CoNi (C2/m)
functional: PBEsol+DMFT
Sommerfeld coefficient: 36.22 mJ/(mol K²)

Nb3Au (Pm-3n)
functional: PBEsol+DMFT
Sommerfeld coefficient: 20.568 mJ/(mol K²)
expt.: Sommerfeld coefficient = 22.84 mJ/(mol K²) (A15)

Ti2Co (I4/mmm), at 2 GPa
functional: PBEsol+DMFT
Sommerfeld coefficient: 9.699 mJ/(mol K²)
expt.: Ti2Co (Fd-3m): Sommerfeld coefficient = 5.85 mJ/(mol K²) (by heat capacity, on a single crystal)

TaCo (Cmcm)
functional: PBEsol+DMFT
Sommerfeld coefficient: 2.362 mJ/(mol K²)

MoSi2-type Ti₂Zn
functional: PBEsol+DMFT
Sommerfeld coefficient: 8.646 mJ/(mol K²)

TiCuAl2 (P4/mmm), on the lattice of ScCuAl2
functional: PBEsol+DMFT
Sommerfeld coefficient: 6.052 mJ/(mol K²)

Ti₂MoMn₃(110) (P4/mmm), 6.2 Å thick film
functional: PBEsol+DMFT
Sommerfeld coefficient: 46.416 mJ/(mol K²)

GeCu₃O₄ (Pc), constrained to the SnCu₃O₄ lattice
functional: PBEsol+DMFT
Sommerfeld coefficient: 32.256 mJ/(mol K²)